Compound & Symmetry & System & Theory & Remark & Theoretical VBM–CBM gap [eV] & lab value \\
\hline
Sr3FeSn2O9 & P-3m1 & - & DFT-HSE06 & - & 0.00 & - \\
Co2PdSiO4 & Fmm2 & +3% biaxial (001) strain at constant perpendicular cell length & DFT-HSE06 & - & 0.83 & - \\
AlSnF5 & Immm & - & DFT-HSE06 & - & 4.91 & - \\
C12H20N2O & P21 & - & r²SCAN+rVV10 & - & 3.40 & - \\
BaEr2Te4 & Pnma & - & r²SCAN+rVV10 & 4f levels left out & 1.02 & - \\
LuCoGa5 & P4/mmm & - & PBEsol+SOC & - & 0.00 & band gap 0 eV (a metal, no gap) \\
CaIn2SnBi2 & Pmc21 & - & DFT-HSE06 & - & 0.00 & - \\
akimotoite (magnesium metasilicate) & - & under uniaxial strain of +1.5% in the [0001] direction & SOGGA & - & 5.90 & unstrained MgSiO3 (enstatite, Pbca): band gap 8.8 eV (300 K, normal-incidence specular reflectance) \\